Simulation summary

With r2SCAN, we obtain for TiHfSbAs [P6₃mc, No. 186] a shear modulus of elasticity of 67.5 GPa, an elastic modulus (E) of 169 GPa, a lateral contraction ratio ν of 0.25, a density ρ of 8.60 g/cm^3, a bulk modulus (K) of 115 GPa and a universal elastic anisotropy index of 0.88.
With r2SCAN, we obtain for Ni₂Re (110) [Immm, No. 71] (nonmagnetic calculation) an E_vac − E_F of 5.24 eV.
With r2SCAN, we obtain for Ga₅CoTm [P4/mmm, No. 123] an unscreened Drude plasma frequency ħω_p of 4.83 eV, a minimum unscreened plasma energy over polarizations of 3.73 eV, a lowest-energy plasmon of 15.01 eV, a solar absorptance of an opaque sample of 41 %, a T_lum (film thickness 10 nm) of 16 % and a spectral width of the indefinite-permittivity range of 0.00 eV.
Calculations on BeGeN₂ [Pna2₁, No. 33] with full matrix elements in PBEsol, on HSE06's bands yield a μ_p (full-matrix-element calculation) of 100 cm2/V·s.
With r2SCAN, we obtain for AuTi₃C [Cmcm, No. 63] a reflectance at 450 nm of 44 %, a reflectance at 550 nm of 50 %, a reflectance at 633 nm of 54 % and a reflectance at 650 nm of 55 %.
With LDA, we obtain for Ni₂WTi₃ [P4/mmm, No. 123] a DOS within ~0.2 eV of E_F of 1.184 states/eV per atom.
With PBEsol, we obtain for sphalerite-type CdTe an atomic volume of 34.2 A^3/atom. In the lab, it shows a volume of 34.01 Å³/atom (diffraction).
With r2SCAN+rVV10, we obtain for VBa₃BS₇ [Pnma, No. 62] a 5p orbital population per Ba atom (occupied states) of 6.0, a DOS-weighted average of E − E_VBM over occupied Ba 5p states of -12.15 eV, a 3d orbital population per V atom (occupied states) of 3.8, a DOS-weighted average of E − E_VBM over occupied V 3d states of -2.72 eV, a 2p orbital population per B atom (occupied states) of 2.3 and a 3p orbital population per S atom (occupied states) of 4.8.
With r2SCAN, we obtain for RhNi₂Sb [P4/mmm, No. 123] a shear modulus of elasticity of 84.6 GPa, an elastic modulus (E) of 222 GPa, a lateral contraction ratio ν of 0.32, a density ρ of 10.5 g/cm^3, a bulk modulus (K) of 200 GPa and a universal elastic anisotropy index of 0.11.
With r2SCAN, we obtain for Nd3CuSiS7 [P63] (at 300 K) a lattice thermal conductivity (k_L) of 2.7 W/mK, a k_L (no isotope scattering) of 2.7 W/mK, a lattice contribution to the thermal conductivity with 100 nm grains of 1.7 W/mK, a lattice thermal diffusivity (D_lat) of 1.6 mm²/s, an isochoric heat capacity Cv of 1.71 MJ/(m³ K) and a mode-heat-capacity-weighted average anharmonic linewidth as a percentage of frequency of 1.4.
Calculations on Fm-3m YB12(110) on C2/c Nb2O5(100) with r2SCAN+rVV10 yield a shortest nearest-neighbour distance across the interface of 1.40 Å and an interface dipole Δ of -1.60 eV.
Calculations on AgLaAsO [P4/nmm, No. 129] with r2SCAN yield a mean Bader charge on lanthanum atoms of 2.01 e, a mean Bader charge on silver atoms of 0.06 e, a mean Bader charge on arsenic atoms of -0.72 e and a mean Bader charge on oxygen atoms of -1.35 e.
With r2SCAN, we obtain for Pu₃Tl₂LiO₁₂ [R3̄m, No. 166] a distance to the convex hull of 111 meV atom⁻¹, an atomisation energy per atom of 4.85 eV/atom, a density ρ of 7.47 g/cm^3 and a formation energy E_f calculated with spin–orbit coupling (SOC) of -2.166 eV/atom.
Calculations on Sn₂GaSc₆ [P6̄2m, No. 189] with r2SCAN yield a DOS(E_F) of 0.46 per eV per atom.
With r2SCAN+U, we obtain for RhNiLa₂O₆ [C2/m, No. 12] a degree of transport spin polarisation of -98 %.
With HSE06, we obtain for NpCsSeS [P3̄m1, No. 164] a computed electronic band gap of 0.99 eV.